DFT (r2SCAN) gives Fe3Si (triiron silicide) [P63/mmc] a permittivity at 633 nm (ε1) of 2.0 and a permittivity at 633 nm (ε2) of 25.

DFT (r2SCAN) predicts that the 99Ru Mössbauer spectrum of La2MgRuC [P4/mmm] has an isomer shift against Ru metal (Ru) of -0.04 mm/s, a quadrupole coupling (Ru) of -1.92 mm/s, a field gradient Vzz (Ru) of -24.8 ×10²¹ V/m² and a field gradient's asymmetry (Ru) of 0.00.

hybrid DFT (HSE06) predicts that Tl2Hg3S4 [C2/c] has a volume of 28.7 Å³/atom. When Tl2Hg3S4 (C2/c) is measured, the volume is 25.07 Å³/atom (293 K, diffraction).

DFT (r2SCAN) predicts that MgZn3Se2Te2 [P3m1] (6 GPa) (remark: without LO-TO splitting) has a highest zone-center phonon of 351 cm-1.

DFT (r2SCAN) gives La2In8Ga [P4/mmm] an absorption of a small sphere in water (400 to 700 nm) of 15 μm²/μm³ and an absorption of a small sphere in water (700 to 1350 nm) of 2.8 μm²/μm³.

DFT (r2SCAN) predicts that MnIr3Al2 [P4/mmm] has a colour CIELAB (L*) of 75, a colour CIELAB (a*) of -1, a colour CIELAB (b*) of 2 and a colour CIELAB (C*) of 2.

EAM (force field) predicts that FeCo2PdNi4 [P-4m2] (remark: without LO-TO splitting) has a highest zone-center phonon of 299 cm-1.

DFT (r2SCAN) gives MgMn2Sb2 [P-3m1] a volume of 24.1 Å³/atom.

HSE06+D3(BJ) predicts that Hf2NbSe6 [R-3] has a lowest optical phonon at the zone centre (negative if imaginary) of 74.55 cm⁻¹.

DFT (r2SCAN) gives HfTi7N8 [Fm-3m] an interband ε2 (0.5 eV) of 35, an interband ε2 (0.75 eV) of 9.8, an interband ε2 (1 eV) of 5.2, an interband ε2 (1.25 eV) of 4.0, an interband ε2 (1.5 eV) of 2.1 and an interband ε2 (2 eV) of 1.6.

r2SCAN+U gives BaNd2NiO5 [Immm] (temperature: 300 K) a lattice thermal conductivity of 2.1 W/(m K), an isotopically pure lattice thermal conductivity of 2.1 W/(m K), a lattice thermal conductivity in 100 nm grains of 1.9 W/(m K), a lattice thermal diffusivity of 0.89 mm²/s, an isochoric heat capacity of 2.37 MJ/(m³ K) and a heat capacity weighted anharmonic linewidth percent of frequency of 7.1.

DFT (r2SCAN) predicts that TmNi10Si2 [P4/nmm] has a unscreened plasma energy of free electrons of 3.05 eV, a least unscreened plasma energy over polarisations of 2.79 eV, a lowest plasmon of 16.60 eV, a plasmonic quality −ε1/ε2 at 633 nm of 0.25, a sunlight absorbed by an opaque piece of 36 % and a daylight through a 10 nm film of 20 %.